Simulation summary

Crystal & Symmetry & Case & Functional & Remark & Result & measured \\
\hline
PaV3O6 & R3 & - & HSE06 & - & computed smallest direct gap 1.21 eV & - \\
Ni$_{2}$CoZrP & I4/mmm & - & r2SCAN+rVV10 & - & largest site-resolved magnetic moment 1.83 μB; magnetization 0.00 T; absolute value of the spin polarization at E$_{F}$ 0.00 %; energy gain of the FM state over the most stable alternative spin configuration -17 meV per magnetic atom & - \\
mercury(I) fluoride & I4/mmm & - & r2SCANh & - & cell volume per atom 18 Å^3/atom & volume = 18.25 Å³/atom (diffraction) \\
MoTa$_{4}$ & R-3m & +2.25% [11-20] uniaxial strain & HSE06 & - & electronic density of states near the Fermi level (within about 0.2 eV) 0.849 states/eV per atom; strain energy 5.043 meV atom⁻¹; uniaxial stress (tension positive) 4.273 GPa & - \\
Pt$_{3}$RhB$_{2}$ & Pm & - & r2SCAN & - & computed bandgap energy 0.0 eV & - \\
ZnAu$_{2}$Ag & P4/mmm & - & r2SCAN & - & elastic shear modulus 23.2 GPa; elastic modulus 65.6 GPa; Poisson's coefficient ν 0.42; crystal density 14.3 g/cm³; bulk modulus under hydrostatic loading 129 GPa; universal anisotropy index A^U 4.1 & - \\
PtZnLa$_{2}$O$_{6}$ & P2$_{1}$/c & nitrogen substitutional on oxygen (NO), 4e site (0.26, 0.7, 0.05) & DD-RSH-CAM & - & (+1/0) thermodynamic transition level above the valence band edge 1.48 eV; (+1/0) thermodynamic transition level below the conduction band edge 2.79 eV; (0/-1) thermodynamic transition level above the valence band edge 2.28 eV; (0/-1) thermodynamic transition level below the conduction band edge 1.98 eV & - \\
MoO$_{3}$/BiOI heterobilayer & - & - & r2SCAN+rVV10 with HSE06 band edges & unreliable, as it has next to no gap & band offset CBM(MoO$_{3}$) − CBM(BiOI) -1.28 eV & - \\